DFT results

* ZrTi3H4 in Cmmm, element: H: a learned potential, harmonic, on a structure that the potential relaxed and DFT didn't wavenumber of the lowest-lying q = 0 optical phonon computed with an ML potential (negative for an unstable mode) 158 cm-1, highest Γ-point phonon frequency without LO-TO splitting (machine-learning potential) 1430 cm-1, MLIP-predicted frequency of the softest cell-doubling mode (negative for an unstable mode) 86 cm-1, largest imaginary phonon frequency from a machine-learning potential (given as negative, 0 if none) 0 cm-1, highest phonon frequency from a machine-learned interatomic potential 1432 cm-1, MLIP-predicted mean phonon wavenumber 757 cm-1
* LaRe5Ge3 in P4/mmm, element: Ge: a learned potential, harmonic, on a structure that the potential relaxed and DFT didn't wavenumber of the lowest-lying q = 0 optical phonon computed with an ML potential (negative for an unstable mode) -108 cm-1, highest Γ-point phonon frequency without LO-TO splitting (machine-learning potential) 249 cm-1, MLIP-predicted frequency of the softest cell-doubling mode (negative for an unstable mode) -117 cm-1, largest imaginary phonon frequency from a machine-learning potential (given as negative, 0 if none) -117 cm-1, highest phonon frequency from a machine-learned interatomic potential 267 cm-1
* Sr2PdC3 in P-3m1: a learned potential, harmonic, on a structure that the potential relaxed and DFT didn't wavenumber of the lowest-lying q = 0 optical phonon computed with an ML potential (negative for an unstable mode) 28 cm-1, highest Γ-point phonon frequency without LO-TO splitting (machine-learning potential) 1434 cm-1, MLIP-predicted frequency of the softest cell-doubling mode (negative for an unstable mode) 13 cm-1, largest imaginary phonon frequency from a machine-learning potential (given as negative, 0 if none) 0 cm-1, highest phonon frequency from a machine-learned interatomic potential 1481 cm-1, MLIP-predicted mean phonon wavenumber 482 cm-1
* K16Pb12SiO4 in P-43n, element: K: a learned potential, harmonic, on a structure that the potential relaxed and DFT didn't wavenumber of the lowest-lying q = 0 optical phonon computed with an ML potential (negative for an unstable mode) -31 cm-1, highest Γ-point phonon frequency without LO-TO splitting (machine-learning potential) 811 cm-1, MLIP-predicted frequency of the softest cell-doubling mode (negative for an unstable mode) -32 cm-1, largest imaginary phonon frequency from a machine-learning potential (given as negative, 0 if none) -32 cm-1, highest phonon frequency from a machine-learned interatomic potential 816 cm-1
* AgAu5 in P4/mmm: PET-MAD, harmonic (on a structure that the potential relaxed and DFT didn't) wavenumber of the lowest-lying q = 0 optical phonon computed with an ML potential (negative for an unstable mode) 35 cm-1, highest Γ-point phonon frequency without LO-TO splitting (machine-learning potential) 143 cm-1, MLIP-predicted frequency of the softest cell-doubling mode (negative for an unstable mode) 17 cm-1, largest imaginary phonon frequency from a machine-learning potential (given as negative, 0 if none) 0 cm-1, highest phonon frequency from a machine-learned interatomic potential 151 cm-1, MLIP-predicted mean phonon wavenumber 85 cm-1
* KNaAl2B2O7 in Pm: a learned potential, harmonic, on a structure that the potential relaxed and DFT didn't wavenumber of the lowest-lying q = 0 optical phonon computed with an ML potential (negative for an unstable mode) 37 cm-1, highest Γ-point phonon frequency without LO-TO splitting (machine-learning potential) 1313 cm-1, MLIP-predicted frequency of the softest cell-doubling mode (negative for an unstable mode) -17 cm-1, highest phonon frequency from a machine-learned interatomic potential 1439 cm-1
* GdIrSiH2 in P6_3/mmc, element: H: a learned potential, harmonic, on a structure that the potential relaxed and DFT didn't wavenumber of the lowest-lying q = 0 optical phonon computed with an ML potential (negative for an unstable mode) 95 cm-1, highest Γ-point phonon frequency without LO-TO splitting (machine-learning potential) 1757 cm-1, MLIP-predicted frequency of the softest cell-doubling mode (negative for an unstable mode) 55 cm-1, largest imaginary phonon frequency from a machine-learning potential (given as negative, 0 if none) 0 cm-1, highest phonon frequency from a machine-learned interatomic potential 1758 cm-1, MLIP-predicted mean phonon wavenumber 550 cm-1
* potassium iodate (KIO3) in Pa-3: a learned potential, harmonic, on a structure that the potential relaxed and DFT didn't wavenumber of the lowest-lying q = 0 optical phonon computed with an ML potential (negative for an unstable mode) -79 cm-1, highest Γ-point phonon frequency without LO-TO splitting (machine-learning potential) 828 cm-1, MLIP-predicted frequency of the softest cell-doubling mode (negative for an unstable mode) -78 cm-1, largest imaginary phonon frequency from a machine-learning potential (given as negative, 0 if none) -79 cm-1, highest phonon frequency from a machine-learned interatomic potential 832 cm-1
* NaCa4B3O9 in Amm2: a learned potential, harmonic, on a structure that the potential relaxed and DFT didn't wavenumber of the lowest-lying q = 0 optical phonon computed with an ML potential (negative for an unstable mode) -132 cm-1, highest Γ-point phonon frequency without LO-TO splitting (machine-learning potential) 1379 cm-1, MLIP-predicted frequency of the softest cell-doubling mode (negative for an unstable mode) -126 cm-1, largest imaginary phonon frequency from a machine-learning potential (given as negative, 0 if none) -132 cm-1, highest phonon frequency from a machine-learned interatomic potential 1459 cm-1
* titanium cobalt antimonide (TiCoSb) in F-43m, element: Sb, at: X: a learned potential, harmonic, on a structure that the potential relaxed and DFT didn't wavenumber of the lowest-lying q = 0 optical phonon computed with an ML potential (negative for an unstable mode) 237 cm-1, highest Γ-point phonon frequency without LO-TO splitting (machine-learning potential) 266 cm-1, MLIP-predicted frequency of the softest cell-doubling mode (negative for an unstable mode) 115 cm-1, largest imaginary phonon frequency from a machine-learning potential (given as negative, 0 if none) 0 cm-1, highest phonon frequency from a machine-learned interatomic potential 324 cm-1, MLIP-predicted mean phonon wavenumber 211 cm-1; vs measured: highest zone-centre phonon = 264 cm⁻¹ (half-Heusler, 300 K, Raman spectroscopy)
* ZrTi2O6 in P4_2/mnm: a learned potential, harmonic, on a structure that the potential relaxed and DFT didn't wavenumber of the lowest-lying q = 0 optical phonon computed with an ML potential (negative for an unstable mode) -70 cm-1, highest Γ-point phonon frequency without LO-TO splitting (machine-learning potential) 820 cm-1, MLIP-predicted frequency of the softest cell-doubling mode (negative for an unstable mode) -83 cm-1, largest imaginary phonon frequency from a machine-learning potential (given as negative, 0 if none) -83 cm-1, highest phonon frequency from a machine-learned interatomic potential 865 cm-1
* YBrCl4 in P21, element: Br: PET-MAD, harmonic (on a structure that the potential relaxed and DFT didn't) wavenumber of the lowest-lying q = 0 optical phonon computed with an ML potential (negative for an unstable mode) 17 cm-1, highest Γ-point phonon frequency without LO-TO splitting (machine-learning potential) 334 cm-1, MLIP-predicted frequency of the softest cell-doubling mode (negative for an unstable mode) 9 cm-1, largest imaginary phonon frequency from a machine-learning potential (given as negative, 0 if none) 0 cm-1, highest phonon frequency from a machine-learned interatomic potential 335 cm-1, MLIP-predicted mean phonon wavenumber 156 cm-1
* LiCa2IrN2 in Pmmm: a learned potential, harmonic, on a structure that the potential relaxed and DFT didn't wavenumber of the lowest-lying q = 0 optical phonon computed with an ML potential (negative for an unstable mode) 85 cm-1, highest Γ-point phonon frequency without LO-TO splitting (machine-learning potential) 973 cm-1, MLIP-predicted frequency of the softest cell-doubling mode (negative for an unstable mode) 39 cm-1, largest imaginary phonon frequency from a machine-learning potential (given as negative, 0 if none) 0 cm-1, highest phonon frequency from a machine-learned interatomic potential 1064 cm-1, MLIP-predicted mean phonon wavenumber 309 cm-1
* LaSnH in Cmcm, element: Sn: a learned potential, harmonic, on a structure that the potential relaxed and DFT didn't wavenumber of the lowest-lying q = 0 optical phonon computed with an ML potential (negative for an unstable mode) 62 cm-1, highest Γ-point phonon frequency without LO-TO splitting (machine-learning potential) 857 cm-1, MLIP-predicted frequency of the softest cell-doubling mode (negative for an unstable mode) 44 cm-1, largest imaginary phonon frequency from a machine-learning potential (given as negative, 0 if none) 0 cm-1, highest phonon frequency from a machine-learned interatomic potential 893 cm-1, MLIP-predicted mean phonon wavenumber 336 cm-1
* Zr2TiTc2 in I4mm: a learned potential, harmonic, on a structure that the potential relaxed and DFT didn't wavenumber of the lowest-lying q = 0 optical phonon computed with an ML potential (negative for an unstable mode) 80 cm-1, highest Γ-point phonon frequency without LO-TO splitting (machine-learning potential) 287 cm-1, MLIP-predicted frequency of the softest cell-doubling mode (negative for an unstable mode) 41 cm-1, largest imaginary phonon frequency from a machine-learning potential (given as negative, 0 if none) 0 cm-1, highest phonon frequency from a machine-learned interatomic potential 291 cm-1, MLIP-predicted mean phonon wavenumber 169 cm-1
* Rb2La2ZnTe5 in Cmcm: PET-MAD, harmonic (on a structure that the potential relaxed and DFT didn't) wavenumber of the lowest-lying q = 0 optical phonon computed with an ML potential (negative for an unstable mode) 5 cm-1, highest Γ-point phonon frequency without LO-TO splitting (machine-learning potential) 188 cm-1, MLIP-predicted frequency of the softest cell-doubling mode (negative for an unstable mode) 7 cm-1, largest imaginary phonon frequency from a machine-learning potential (given as negative, 0 if none) 0 cm-1, highest phonon frequency from a machine-learned interatomic potential 188 cm-1, MLIP-predicted mean phonon wavenumber 88 cm-1
* CsRbSn2Bi2 in P-6m2: PET-MAD, harmonic (on a structure that the potential relaxed and DFT didn't) wavenumber of the lowest-lying q = 0 optical phonon computed with an ML potential (negative for an unstable mode) 26 cm-1, highest Γ-point phonon frequency without LO-TO splitting (machine-learning potential) 134 cm-1, MLIP-predicted frequency of the softest cell-doubling mode (negative for an unstable mode) 16 cm-1, largest imaginary phonon frequency from a machine-learning potential (given as negative, 0 if none) 0 cm-1, highest phonon frequency from a machine-learned interatomic potential 134 cm-1, MLIP-predicted mean phonon wavenumber 75 cm-1
* Sr2Cu2Br in P-6m2: PET-MAD, harmonic, on a structure that the potential relaxed and DFT didn't wavenumber of the lowest-lying q = 0 optical phonon computed with an ML potential (negative for an unstable mode) 55 cm-1, highest Γ-point phonon frequency without LO-TO splitting (machine-learning potential) 180 cm-1, MLIP-predicted frequency of the softest cell-doubling mode (negative for an unstable mode) 23 cm-1, largest imaginary phonon frequency from a machine-learning potential (given as negative, 0 if none) 0 cm-1, highest phonon frequency from a machine-learned interatomic potential 192 cm-1, MLIP-predicted mean phonon wavenumber 105 cm-1
* Cs2AuI7 in I4/mmm: PET-MAD, harmonic (on a structure that the potential relaxed and DFT didn't) wavenumber of the lowest-lying q = 0 optical phonon computed with an ML potential (negative for an unstable mode) -6 cm-1, highest Γ-point phonon frequency without LO-TO splitting (machine-learning potential) 191 cm-1, MLIP-predicted frequency of the softest cell-doubling mode (negative for an unstable mode) 6 cm-1, highest phonon frequency from a machine-learned interatomic potential 192 cm-1
* Fe2ReO6 in P42/mnm: PET-OMat, harmonic (on a structure that the potential relaxed and DFT didn't) wavenumber of the lowest-lying q = 0 optical phonon computed with an ML potential (negative for an unstable mode) 76 cm-1, highest Γ-point phonon frequency without LO-TO splitting (machine-learning potential) 706 cm-1, MLIP-predicted frequency of the softest cell-doubling mode (negative for an unstable mode) 58 cm-1, largest imaginary phonon frequency from a machine-learning potential (given as negative, 0 if none) 0 cm-1, highest phonon frequency from a machine-learned interatomic potential 706 cm-1, MLIP-predicted mean phonon wavenumber 334 cm-1
* La2CBr in P6_3/mmc: a learned potential, harmonic, on a structure that the potential relaxed and DFT didn't wavenumber of the lowest-lying q = 0 optical phonon computed with an ML potential (negative for an unstable mode) 44 cm-1, highest Γ-point phonon frequency without LO-TO splitting (machine-learning potential) 363 cm-1, MLIP-predicted frequency of the softest cell-doubling mode (negative for an unstable mode) 28 cm-1, largest imaginary phonon frequency from a machine-learning potential (given as negative, 0 if none) 0 cm-1, highest phonon frequency from a machine-learned interatomic potential 402 cm-1, MLIP-predicted mean phonon wavenumber 171 cm-1
* shandite-type Ni3Tl2S2, element: Ni: PET-OMAD, harmonic (on a structure that the potential relaxed and DFT didn't) wavenumber of the lowest-lying q = 0 optical phonon computed with an ML potential (negative for an unstable mode) 57 cm-1, highest Γ-point phonon frequency without LO-TO splitting (machine-learning potential) 394 cm-1, MLIP-predicted frequency of the softest cell-doubling mode (negative for an unstable mode) 42 cm-1, largest imaginary phonon frequency from a machine-learning potential (given as negative, 0 if none) 0 cm-1, highest phonon frequency from a machine-learned interatomic potential 397 cm-1, MLIP-predicted mean phonon wavenumber 174 cm-1
* Al(SeO3)Br·6H2O in R3: a learned potential, harmonic, on a structure that the potential relaxed and DFT didn't wavenumber of the lowest-lying q = 0 optical phonon computed with an ML potential (negative for an unstable mode) 67 cm-1, highest Γ-point phonon frequency without LO-TO splitting (machine-learning potential) 3617 cm-1, MLIP-predicted frequency of the softest cell-doubling mode (negative for an unstable mode) 19 cm-1, largest imaginary phonon frequency from a machine-learning potential (given as negative, 0 if none) 0 cm-1, highest phonon frequency from a machine-learned interatomic potential 3687 cm-1, MLIP-predicted mean phonon wavenumber 1022 cm-1
* GdOsH4 in Cmcm, element: H: a learned potential, harmonic, on a structure that the potential relaxed and DFT didn't wavenumber of the lowest-lying q = 0 optical phonon computed with an ML potential (negative for an unstable mode) -682 cm-1, highest Γ-point phonon frequency without LO-TO splitting (machine-learning potential) 2520 cm-1, MLIP-predicted frequency of the softest cell-doubling mode (negative for an unstable mode) -681 cm-1, largest imaginary phonon frequency from a machine-learning potential (given as negative, 0 if none) -682 cm-1, highest phonon frequency from a machine-learned interatomic potential 2520 cm-1